Computed values

Within r2SCAN, Ga1 S5 Sc6 (No. 12) is found to have a mean Bader basin volume (Sc) of 11.0 Å³, a mean Bader basin volume (Ga) of 27.7 Å³ and a mean Bader basin volume (S) of 25.2 Å³. Within r2SCAN, L21 AgAuZn₂ is found to have a volume of 15.5 Å³/atom. Experiment gives AgAuZn2 (Fm-3m) a volume of 15.60 Å³/atom (diffraction). Within r2SCAN+U, Ba3 Mn1 O9 Ta2 (No. 164) (at 300 K) is found to have a cubic forces at classical thermal displacements percent of harmonic of 15, a four phonon percent of heat carrying phonons scattering of 9 and a tunnelling percent of conductivity of 11. Within Boltzmann equation in r2SCAN, with Ta's mass set to 92.9, behierite (TaBO₄) (temperature: 300, mass of: Ta, mass: 92.9) is found to have a share of the lattice thermal conductivity that is tunnelling between modes at 300 K by the Boltzmann equation in r2SCAN, with one element's mass changed of 0.99 %, a share of the heat-carrying phonons' scattering that is by four-phonon collisions at 300 K by the Boltzmann equation in r2SCAN, with one element's mass changed of 2.1 %, a free path beyond which half of the heat is carried at 300 K by the Boltzmann equation in r2SCAN, with one element's mass changed of 136.7 nm, a lattice thermal conductivity along a at 300 K by the Boltzmann equation in r2SCAN, with one element's mass changed of 43.34 W/(m K), a lattice thermal conductivity along b at 300 K by the Boltzmann equation in r2SCAN, with one element's mass changed of 43.34 W/(m K) and a lattice thermal conductivity along c at 300 K by the Boltzmann equation in r2SCAN, with one element's mass changed of 55.45 W/(m K). Within r2SCAN, Ag2 Au3 Ba8 (No. 65) is found to have a permittivity at 633 nm (ε1) of -4.1 and a permittivity at 633 nm (ε2) of 3.9. Within r2SCAN+rVV10, LiZn(110) (Fd3̄m) deposited on TaB₂(101̄1) (P6/mmm) is found to have a work of separation of 2.28 J/m², a shortest distance across of 2.28 Å and a contact potential of -0.61 eV. Au2 Ti4 Zn5 (No. 10) was studied in r2SCAN, where its magnetisation equals 0.003 T and its spin polarisation at Fermi level equals 11 %. Within r2SCAN, the (111) surface of TaOsB (Pnma) is found to have a work function of 4.53 eV.